Computed values

Y2Ni4PtAs3 [P-4m2] was studied in r2SCAN meta-GGA, where its E_hull equals 78 meV atom⁻¹, its crystal binding energy relative to isolated atoms equals 4.91 eV atom⁻¹, its DOS at the Fermi level equals 0.65 per eV per atom, its γ_band equals 15.4 mJ/(mol K²), its ρ equals 8.71 g/cm3 and its DFT+SOC formation energy equals -0.792 eV atom⁻¹.
MnCaF6 [#148] was studied in r²SCAN+U, where its S_vib(50 K) equals 20.8 J/(mol K), its S_vib(100 K) equals 58.4 J/(mol K), its S_vib(200 K) equals 131.2 J/(mol K), its S_vib(298 K) equals 190.4 J/(mol K), its S_vib(600 K) equals 313.6 J/(mol K) and its S_vib(1000 K) equals 412.0 J/(mol K).
Hg3Ru2Y [#191] (cell parameters taken from YRu2Zn3) was studied in PBEsol+DMFT, where its coefficient of the T-linear term in the electronic heat capacity equals 23.658 mJ/(mol K²).
SnIr2Sr2 [#15] was studied in r2SCAN meta-GGA, where its E_hull equals 0.0 meV atom⁻¹, its crystal binding energy relative to isolated atoms equals 4.77 eV atom⁻¹, its DOS at the Fermi level equals 0.19 per eV per atom, its γ_band equals 2.25 mJ/(mol K²), its ρ equals 9.09 g/cm3 and its DFT+SOC formation energy equals -0.537 eV atom⁻¹.
Within r2SCAN meta-GGA, Nb5SrO13 [#57] is found to have an E_hull of 22 meV atom⁻¹, a crystal binding energy relative to isolated atoms of 6.70 eV atom⁻¹, a DOS at the Fermi level of 0.11 per eV per atom, a γ_band of 4.9 mJ/(mol K²) and a ρ of 5.06 g/cm3.
SnZn8Au2 [#12] was studied in r2SCAN meta-GGA, where its E_hull equals 136 meV atom⁻¹, its crystal binding energy relative to isolated atoms equals 1.98 eV atom⁻¹, its DOS at the Fermi level equals 0.33 per eV per atom, its γ_band equals 8.6 mJ/(mol K²), its ρ equals 9.17 g/cm3 and its DFT+SOC formation energy equals 0.000 eV atom⁻¹.
Sc5CS4 [I4/m] was studied in r2SCAN meta-GGA, where its E_hull equals 23 meV atom⁻¹, its crystal binding energy relative to isolated atoms equals 5.86 eV atom⁻¹, its DOS at the Fermi level equals 0.44 per eV per atom, its γ_band equals 10.3 mJ/(mol K²) and its ρ equals 3.60 g/cm3.
Within r2SCAN meta-GGA, In3Mo2Ti4C3 [#15] is found to have an E_hull of 31 meV atom⁻¹, a crystal binding energy relative to isolated atoms of 5.59 eV atom⁻¹, a DOS at the Fermi level of 0.40 per eV per atom, a γ_band of 11.4 mJ/(mol K²) and a ρ of 7.19 g/cm3.
Within r2SCAN meta-GGA, SnGa2Ag2 [#12] is found to have an E_hull of 129 meV atom⁻¹, a crystal binding energy relative to isolated atoms of 2.81 eV atom⁻¹, a DOS at the Fermi level of 0.30 per eV per atom, a γ_band of 3.50 mJ/(mol K²), a ρ of 8.07 g/cm3 and a DFT+SOC formation energy of 0.123 eV atom⁻¹.
Within r2SCAN meta-GGA, Zn3AgSc6 [#11] is found to have an E_hull of 64 meV atom⁻¹, a crystal binding energy relative to isolated atoms of 3.39 eV atom⁻¹, a DOS at the Fermi level of 0.81 per eV per atom, a γ_band of 19.1 mJ/(mol K²) and a ρ of 4.75 g/cm3.
GaPtNiY [#186] was studied in r2SCAN meta-GGA, where its E_hull equals 75 meV atom⁻¹, its crystal binding energy relative to isolated atoms equals 5.17 eV atom⁻¹, its DOS at the Fermi level equals 0.58 per eV per atom, its γ_band equals 5.48 mJ/(mol K²), its ρ equals 9.75 g/cm3 and its DFT+SOC formation energy equals -0.833 eV atom⁻¹.
Experimentally, CuInSe2 (I-42d) has a linear thermal expansion coefficient of 6.6 10⁻⁶/K and a standard entropy of 158.2 J/(mol K) (298.15 K, adiabatic calorimetry). alpha-copper indium selenide (CuInSe2) was studied in PET-OMAD-S (machine-learned potential), where its isotropically averaged linear thermal expansion coefficient (TEC) at room temperature equals 6.849 ppm/°C, its Grüneisen constant γ at room temperature equals 0.748, its heat capacity at room temperature under constant pressure equals 96.12 J/(mol K) and its third-law entropy at 298.15 K equals 162.16 J/(mol K).